Computed values

[DFT (r2SCAN)] cubic TiC: bulk modulus = 264 GPa; vs lab value: bulk modulus = 242 GPa (NaCl structure, from elastic constants)
[r2SCAN+rVV10] MgF2 (P2/m): bulk modulus = 56 GPa; vs lab value: MgF2 (P42/mnm): bulk modulus = 101.9 GPa (298 K, ultrasonic pulse superposition)
[DFT (r2SCAN)] Be2CON2 (Pmc21): bulk modulus = 217 GPa
[DFT (PBEsol)] orthorhombic InBiSrBaS5 (Cmc2_1): bulk modulus = 46 GPa
[DFT (PBEsol)] orthorhombic AuMg2Ba (Cmcm): bulk modulus = 35 GPa
[DFT (r2SCAN)] hexagonal Sn2Al3AgY3 (P-62m): bulk modulus = 77 GPa
[DFT (r2SCAN)] trigonal Al4Ti8CN3 (P-3m1): bulk modulus = 162 GPa
[DFT (PBEsol)] Fr4TlBr5 (I4): bulk modulus = 12 GPa
[DFT (r2SCAN)] tetragonal Ru2SiB2 (I4/mmm): bulk modulus = 301 GPa
[DFT (r2SCAN)] Y4CuAu3 (Pmm2): bulk modulus = 84 GPa
[SevenNet-0 (machine-learned potential)] tetragonal Cd2Ni3W (P4/mmm): bulk modulus = 140 GPa
[r2SCAN+U] tetragonal FeMn2CaSr3O10 (I4mm): bulk modulus = 153 GPa